* AuCu3-type Pd₃La: PBEsol with the coupling to phonons Sommerfeld coefficient 2.46 mJ/(mol K²); vs measured: Sommerfeld coefficient 0.28 mJ/(mol K²) (polycrystal, low-temperature specific heat)
* AlAu₂Sc [Fm3̄m, no. 225]: PBEsol with the coupling to phonons Sommerfeld coefficient 10.46 mJ/(mol K²); vs measured: Sommerfeld coefficient 10 mJ/(mol K²) (roughly, below about 0.9 K, from the heat capacity, on a polycrystal)
* NiSi [Pmmn, no. 59]: PBEsol with the coupling to phonons Sommerfeld coefficient 1.54 mJ/(mol K²); vs measured: NiSi (Pnma): Sommerfeld coefficient 1.73 mJ/(mol K²)
* TaNb [Cmme]: PBEsol with the coupling to phonons Sommerfeld coefficient 13.63 mJ/(mol K²); vs measured: Nb0.5Ta0.5 (alloy, Im-3m): Sommerfeld coefficient 6.53 mJ/(mol K²)
* Ca [P6₃/mmc, no. 194]: PBEsol with the coupling to phonons Sommerfeld coefficient 4.57 mJ/(mol K²); vs measured: Ca (Fm-3m): Sommerfeld coefficient 2.9 mJ/(mol K²) (from the heat capacity)
* AuGa2 [Fm-3m]: PBEsol with the coupling to phonons Sommerfeld coefficient 3.26 mJ/(mol K²); vs measured: Sommerfeld coefficient 2.7 mJ/(mol K²) (CaF2 type, low-temperature calorimetry)